Simulation summary

When NbGaOCl5 (space group P-1, triclinic) is calculated with hybrid DFT (HSE06), the calculated lowest direct bandgap is 2.72 eV.

We ran hybrid DFT (HSE06) on MgCaGeO4 olivine and found that its high-frequency dielectric constant is 2.86, its lowest zone-center optical phonon frequency is 77 cm^-1 and its frequency of the highest optical mode at the Γ point (LO–TO splitting included) is 844 cm^-1.

We ran DFT (LDA) on Mo3Ag (space group Pm-3m, cubic) and found that its elastic stiffness constant C44 is 170.3 GPa, its ν_VRH is 0.322, its speed of sound (longitudinal, polycrystalline) is 6.012 km s⁻¹, its isotropic aggregate V_S is 3.081 km s⁻¹ and its Debye temperature derived from elastic moduli is 416.5 K.

We ran DFT (LDA) on Ca2AsBr (space group R-3m, rhombohedral) and found that its ΔE_f is -1.72 eV per atom.

We ran DFT (LDA) on delafossite CuLaO2 and found that its wavenumber of the lowest-lying optical phonon at the Brillouin zone centre (negative if imaginary) is 116.2 cm^-1.

We ran DFT (r2SCAN) on T2-Al2MgC2 (space group P-3m1, trigonal) and found that its average volume per atom is 11.4 Å^3/atom. In experiments on it, the volume is 11.49 Å³/atom (298 K, diffraction).

When TcLiO4 (space group Fd-3m, cubic) is calculated with a learned potential, quasi-harmonic to first order, on a structure that the potential relaxed and DFT didn't, the MLIP-predicted CLTE at T = 300 K, averaged over the three axes is 17.3 ppm/K, the average coefficient of linear thermal expansion between 300 and 1000 K from a machine-learned interatomic potential is 19.8 ppm/K, the Grüneisen γ (300 K, ML potential) is 0.93, the thermal pressure coefficient αK_T at 300 K (MLIP) is 2.13 MPa/K, the α_a(300 K) from a machine-learned interatomic potential is 17.3 ppm/K and the coefficient of thermal expansion in the b direction at 300 K calculated with a machine learning interatomic potential is 17.3 ppm/K.

When Al2PN (space group R3m) is calculated with PBE0, the calculated VBM–CBM gap is 0.87 eV.